Computed values

Crystal; Space group; System; Method; Remark; Compression modulus [GPa]; measured
Na2IrO3; C2/m; -; r²SCAN; -; 108; bulk modulus 89.9 GPa (single crystal, high-pressure single-crystal X-ray diffraction)
Mg2TiCd; P4/mmm; -; GGA-PBEsol; not the ground state; 63; -
Sc5Co2Au; I4/mcm; -; r²SCAN; -; 84; -
IrCoTi2; No. 225; -; r²SCAN; -; 202; -
PdRhSrP2; No. 119; -; r²SCAN; -; 119; -
YAgMo2O8; P-1; -; r²SCAN; -; 73; -
Ga2RhZr6; No. 189; -; r²SCAN; -; 115; -
PdBi; P63/mmc; -; r²SCAN; -; 100; -
lithium ytterbium oxide; No. 166; -; BEEF-vdW; -; 92; -
MnRbO2; No. 122; -; r²SCAN+U; -; 46; -
Cu2Pt3Mo; No. 123; -; PET-MAD-S 1.6 (machine-learned potential); -; 200; -
ZrTiCSb; P-3m1; -; r²SCAN; -; 141; -
KMoP2O7; P21/c; -; r²SCAN+U; -; 52; -
Hf6C; No. 162; -; r²SCAN; -; 124; -
Cr8O21; No. 2; -; r²SCAN; -; 30; -
Ir2HfSc; No. 139; -; GGA-PBEsol; -; 203; -
In4SbAs2P; Pm; 2 + 2 superlattice; PET-OMat-S (machine-learned potential); -; 46; -
AuBaGe2; No. 63; -; r²SCAN; -; 52; -
Sc2PtCuAl4; Amm2; -; r²SCAN; -; 116; -
Mo3FeCa2O12; No. 88; -; r²SCAN; -; 93; -
Ga2ZnKP3; No. 40; -; r²SCAN; -; 63; -
RhCoCaP2; No. 119; -; r²SCAN; -; 120; -
anti-Ruddlesden-Popper Ca4Sb2O; No. 139; -; r²SCAN+rVV10; -; 55; -
MgMo2O4; Cm; -; r²SCAN+U; -; 138; -